* wurtzite GaP (P63mc): HSE theoretical direct band gap 2.17 eV, theoretical band gap including spin-orbit coupling 2.14 eV [expt.: GaP (P63mc): band gap = 2.19 eV (nanostructure, film, 10 K, photoluminescence excitation)]
* Pm-3m NbRh3(100) on Fm-3m TiN(100), fit 2: r2SCAN+rVV10 work of separation 2.74 J m⁻², smallest cross-interface atomic separation 2.10 Å, contact potential 1.92 eV
* HfZr2S4Se2 (P-3m1, no. 164): MACE-MPA-0+D3(BJ) (machine-learned potential) bulk modulus B 45 GPa
* Mn4FeCo10Si5 (R-3m, no. 166): r²SCAN 3p-projected electron count per Si site in the occupied bands 3.2, occupied Si 3p band centre relative to E_F -4.84 eV
* NiAs-type BaO (P63/mmc): rigid-ion Morse (force field) mean atomic volume 21 Å3/atom
* CaCN2 (calcium carbodiimide) (P21/c, no. 14): r2SCAN shifted to the HSE06 gap long-wavelength limit of the optical refractive index n_∞ 1.85, high-frequency dielectric constant 3.41, index of refraction at 589 nm 1.88, long-wavelength Δn 0.315, Δn(589 nm) 0.341, constringence 33
* TlSc3N2 (P63/mmc, no. 194): r²SCAN ε_2^inter(0.5 eV) 21, ε_2^inter(0.75 eV) 11, ε_2^inter(1 eV) 8.1, ε_2^inter(1.25 eV) 14, ε_2^inter(1.5 eV) 21, ε_2^inter(2 eV) 15
* Ti5V3C4 (Cm, no. 8), neutral missing C atom (site 3 of 4), 36-atom supercell, referenced to the pure elements: r²SCAN E_form 2.8 eV
* beta-NaFeO2-type magnesium tin nitride: HSE electron Fermi-surface complexity factor calculated with the HSE06 hybrid functional 1, minimum eigenvalue of the electron effective mass tensor at the HSE06 level 0.20 m0, HSE06 conduction-band effective mass in the heavy-mass direction 0.22 m0, minimum same-k energy spacing from the lowest conduction band to the next near the conduction band minimum in HSE06 2.57 eV, assured Fermi surface complexity factor for electrons from HSE06 1, assured conduction-band density of states effective mass at the HSE06 level 0.20 m0
* melt-quenched amorphous silicon aluminum strontium lithium oxide (Al/(Si+Al+Sr+Li) = 0.15, Sr/(Si+Al+Sr+Li) = 0.12, Li/(Si+Al+Sr+Li) = 0.1): r2SCAN+rVV10 (remark: a learned potential made the glass; this method failed its lab check; its conductivities tend to be low) κ at 300 K in the Allen-Feldman model 0.811 W/(m·K), thermal diffusivity (300 K) 0.444 mm²/s
* Be3ZnS3Se (R3m, no. 160): r²SCAN softest optical mode frequency at q = 0 (negative if unstable) 70.93 cm⁻¹, lattice thermal conductivity perpendicular to the c axis at 300 K 31.22 W/(m·K)
* Ba4HgIn (P4/mmm, no. 123): r²SCAN product of resistivity and electron mean free path along the least favourable axis 124 ×10⁻¹⁶ Ω m², transport spin polarization P_t -7 %
* Ba2GaGeN (P21/m, no. 11), holes: r2SCAN + spin-orbit coupling (remark: The undoped crystal's own electrons and holes change the coefficient by 10 μV/K or more up to 10¹⁹ per cm³ at 300 K, up to 10²⁰ at 600 K and up to 10²⁰ at 900 K, and the second set's often at heavier doping and lower temperature too. Those values hang on the gap, and on giving electrons and holes the same relaxation time. r2SCAN usually makes a gap too narrow. HSE06 gives these bands a gap of 0.37 eV) thermoelectric power (TEP) at 900 K with doping of 1e+18 per cubic centimetre 57 uV/K, thermoelectric power (TEP) at 900 K with doping of 1e+19 per cubic centimetre 71 uV/K, thermoelectric power (TEP) at 900 K with doping of 1e+20 per cubic centimetre 139 uV/K, thermoelectric power (TEP) at 900 K with doping of 1e+21 per cubic centimetre 76 uV/K
* Mg2SnSiAs4 (I-4, no. 82): HSE06 + spin-orbit coupling σ/τ (undoped, 900 K) 5.2e-05 ×10¹⁸ per Ω m s
* CuBS2 (I-42d, no. 122), (110)-plane biaxial strain: +3%: GGA-PBEsol strain energy per atom 19.76 meV/atom, mean biaxial stress (tension positive) 7.357 GPa
* Cu2GaAlTe2Se2 (C2): GGA-PBEsol softest optical mode frequency at q = 0 (negative if unstable) 56.93 cm⁻¹
* La4Ni2GaGe4 (C2/m, no. 12): r²SCAN absorption cross section per unit volume of a small sphere in water from 400 to 700 nm 15 μm²/μm³, absorption cross section per unit volume of a small sphere in water from 700 to 1350 nm 5.0 μm²/μm³
* Cr5B3 (I4/mcm, no. 140): GGA-PBE cell parameter a 5.435 Å, lattice parameter c 9.949 Å [expt.: a = 5.46, c = 10.64 Å (diffraction)]
* NdNi2Bi2 (P4/nmm): r²SCAN CIE L* 77, CIE a* 0.00, CIELAB b* 10, C* (CIELAB color) 10
* Ag2LaCu (F-43m, no. 216): vdW-DF2 D(E) averaged from about 0.2 eV below to about 0.2 eV above E_F 0.605 states/eV per atom, average Fermi velocity 4.460 10⁵ m/s
* BeAlH5 (P21): r²SCAN 3p-projected electron count per Al site in the occupied bands 1.6, normalized first moment of the occupied Al 3p projected density of states about the VBM -3.38 eV, 1s-projected electron count per H site in the occupied bands 1.2, normalized first moment of the occupied H 1s projected density of states about the VBM -2.85 eV
* LiAgRhF6 (P-31c, no. 163): r²SCAN electronic DOS at the Fermi energy 0.38 per eV per atom
* Zr2TiNb6 (Fmmm, no. 69): HSE theoretical bandgap energy 0.0 eV
* Y3Fe4Ge4 (C2/m, no. 12): r²SCAN PDOS(E_F) of yttrium 4d orbitals per eV per atom of Y 0.46, PDOS(E_F) of iron 3d orbitals per eV per atom of Fe 0.68, PDOS(E_F) of germanium 4s orbitals per eV per atom of Ge 0.009, PDOS(E_F) of germanium 4p orbitals per eV per atom of Ge 0.14